The Si_{Ga} defect in calcium selenogallate in I422, #97 (defect formation energy minimized over growth conditions) was studied in r²SCAN+rVV10 with HSE06 band edges (remark: further charges may be stable), where its formation energy (E_F = E_g/2) equals 0.18 eV.

Within r²SCAN+rVV10 with HSE06 band edges, cubic Ge(110) covered by cubic BP(110) is found to have a valence band offset ΔE_v (positive if lower in Ge) of -0.824 eV and a conduction band offset ΔE_c (positive if lower in Ge) of 0.455 eV.

Within DFT-r2SCAN, In₃ZrMg₂ in Cmmm, #65 is found to have a ΔE_f of -0.29 eV/atom.

Within r²SCAN+rVV10, glassy Sb₂₀Ge₁₉S₄₅Te₁₆ (remark: a learned potential made the glass) is found to have a mass per unit volume of 4.109 g/cm3, a Young's modulus of elasticity of 18.150 GPa, a CN_avg of 2.597, a bond length (mean) of 2.469 angstrom and a formation energy of -0.168 eV/atom.

AlPt₃Fe₂ in C2/m, #12 was studied in DFT-r2SCAN, where its crystal density equals 14.28 g/cm3, its energy above the lowest-energy combination of other phases equals 7 meV atom⁻¹, its cohesion energy equals 5.58 eV/atom and its Fermi-level density of states equals 0.37 per eV per atom.

Within DFT-r2SCAN, Nb₂Fe₂Lu₂Sr₃As₂N₆S in I4/mmm, #139 is found to have a crystal density of 6.47 g/cm3, an energy above the lowest-energy combination of other phases of 39 meV atom⁻¹, a cohesion energy of 5.45 eV/atom and a Fermi-level density of states of 0.02 per eV per atom.

Within r²SCAN+rVV10 with HSE06 band edges, half-Heusler NbFeSb(110) covered by orthorhombic GdAlO₃(100) (remark: 4f levels left out) is found to have a valence band offset ΔE_v (positive if lower in NbFeSb) of -3.43 eV and a conduction band offset ΔE_c (positive if lower in NbFeSb) of 2.15 eV.

Ti₃O in R-3c, #167 (at the lattice parameters of Zr₃O) was studied in HISS, where its lowest Γ-point phonon frequency excluding acoustic modes (imaginary reported as negative) equals -125.8 1/cm.

Within DFT-r2SCAN, the (C_{O}–Mo_{In}) defect complex in cubic indium sesquioxide (remark: C_O–Mo_In(+6) has rearranged away from the named sites; C_O–Mo_In(+6) may not be converged; the host may rearrange around C_O–Mo_In(+6); the host may rearrange around C_O(+4); a level of C_O–Mo_In may be missing) is found to have a pair binding energy (C_{O}[4+] + Mo_{In}[2+] → (C_{O}–Mo_{In})[6+], energy cost of separating the pair) of -2.61 eV.

Within r²SCAN+rVV10 with HSE06 band edges, R-3m Y2C(0001) on Fm-3m ZrO2(111) (remark: this method failed a lab check: a barrier's change between two metals on one substrate) is found to have a Schottky barrier to the conduction band of 0.36 eV and a Schottky barrier to the valence band of 4.63 eV.

Within r²SCAN+rVV10, Ga₃CsS₅ in P2₁/c, #14 is found to have a bulk modulus of 24 GPa.

amorphous Ti88Mg12 oxide was studied in r²SCAN+rVV10 (remark: a learned potential made the glass), where its volumetric mass density equals 3.86 g/cm3.

AgCsF₃ in I4/mcm, #140 was studied in DFT-r2SCAN, where its basal-plane hole effective mass equals 0.84 m_0.

Bi₃SbTe₆ in P2₁/m, #11 was studied in r²SCAN+rVV10, where its elastic constant C44 equals 2.8 GPa, its elastic constant C55 equals 11.1 GPa, its elastic constant C66 equals 19.2 GPa, its elastic constant C15 equals 4.1 GPa, its elastic constant C25 equals 5.0 GPa and its elastic constant C35 equals -3.7 GPa.

RuFe₂MgC in P4/mmm, #123 was studied in DFT-r2SCAN, where its absorption cross section per unit volume of a small sphere in water from 400 to 700 nm equals 14 μm²/μm³ and its absorption cross section per unit volume of a small sphere in water from 700 to 1350 nm equals 6.0 μm²/μm³.

Within DFT-r2SCAN, Ga₂RhZr₂ in C2/m, #12 is found to have an imaginary part of the interband dielectric function at 3 eV of 14 and an imaginary part of the interband dielectric function at 5 eV of 8.3.

I4/mcm Mo5Ge3(110) on P3121 GaAsO4(01-12) was studied in r²SCAN+rVV10 (remark: this method failed a lab check: work of separation), where its ideal work of separation (W_sep) equals 1.79 J/m².

body-centered cubic Ta(110)/rhombohedral LaAlO₃(10-14) was studied in r²SCAN+rVV10 (remark: this method failed a lab check: work of separation), where its ideal work of separation (W_sep) equals 2.24 J/m².

Sn₃S₄Se₂ in C2/m, #12 (uniaxially strained by -3% along [010]) was studied in r²SCAN+D3(BJ), where its lowest Γ-point phonon frequency excluding acoustic modes (imaginary reported as negative) equals 52.20 1/cm.

GaCr₄GeC₂ in P-6m2, #187 was studied in DFT-r2SCAN, where its D(E_F) equals 0.53 per eV per atom.

Within DFT-r2SCAN, Y6Pt2Sn in Immm is found to have a number of 4d electrons per yttrium atom in filled states of 2.0, an occupied Y 4d band centre relative to E_F of -1.85 eV, a number of 5d electrons per platinum atom in filled states of 8.9, an occupied Pt 5d band centre relative to E_F of -3.87 eV, a number of 5s electrons per tin atom in filled states of 1.4 and an occupied Sn 5s band centre relative to E_F of -7.78 eV.

Within DFT-r2SCAN, ZrNiSe₂ in P2/m, #10 is found to have a solar absorptivity of the opaque material of 54 %, a fraction of daylight transmitted by a 10-nm-thick film of 34 %, a hyperbolic spectral bandwidth Δ(ħω) of 0.00 eV and a ⟨ε_2^inter⟩ (800–2500 nm) of 23.

Within DFT-r2SCAN, Zn₂CaSrSi₂ in P-3m1, #164 (remark: metallic, and in good metals electrons carry most of the heat) is found to have a K/μ of 1.25, a speed of sound (longitudinal) of 5.53 km/s, a transverse speed of sound of 3.45 km/s, a Debye-averaged speed of sound of 3.80 km/s, a Debye temperature of 401 K and a theoretical minimum κ_L of 0.87 W/m-K.

cadmium cyanamide in R-3m, #166 was studied in AFQMC on cohesion (against r²SCAN), where its AFQMC correction to the cohesive energy equals -0.07 eV/atom.

Y4InCBi in Cmcm was studied in DFT-r2SCAN, where its ΔE_f equals -0.76 eV/atom.

PdTa in P4/nmm, #129 (evaluated at temperature T = 600 K) was studied in DFT-r2SCAN (remark: metallic, and in good metals electrons carry most of the heat; by r2SCAN, their part is 50 W/(m K) at 300 K; the lattice part leaves out scattering by electrons, so may be too high), where its lattice contribution to the thermal conductivity equals 7.7 W/m-K, its lattice thermal conductivity without isotope scattering equals 7.7 W/m-K, its phonon thermal conductivity κ_ph in grains of size 100 nm equals 6.4 W/m-K, its lattice contribution to the thermal diffusivity equals 3.1 mm²/s, its C_V equals 2.50 MJ/(m³ K) and its heat-capacity-weighted phonon–phonon linewidth in per cent of frequency equals 1.4.

Within r²SCAN+rVV10, Sb2Te3 in Pnma is found to have a volume of 33.4 A^3/atom. In the lab, Sb2Te3 (R-3m) shows a volume of 31.97 Å³/atom (302 K, diffraction).

Cu₂Pt₂Ni in C2/m, #12 was studied in DFT-r2SCAN, where its bulk modulus equals 207 GPa.

CoCs₂P₄O₁₂ in P2₁/c, #14 was studied in r²SCAN+U, where its ⟨V_Bader⟩(Cs) equals 38.1 Å³, its ⟨V_Bader⟩(Co) equals 9.2 Å³, its ⟨V_Bader⟩(P) equals 2.9 Å³ and its ⟨V_Bader⟩(O) equals 17.0 Å³.

Within DFT-r2SCAN, Cr₃VHf₂ in R-3m, #166 is found to have a volume scaling exponent of the magnetic moment of 9.45.

GdCuW2O8 in P-1 was studied in DFT-r2SCAN, where its elastic constant C11 equals 178 GPa, its elastic constant C12 equals 105 GPa, its elastic constant C13 equals 99.6 GPa, its elastic constant C22 equals 198 GPa, its elastic constant C23 equals 73.9 GPa and its elastic constant C33 equals 158 GPa.

Am₂TlCl₆ in P-31m, #162 was studied in r²SCAN+rVV10, where its saturation magnetization equals 0.51 T and its spin polarization of the density of states at the Fermi level equals 100 %.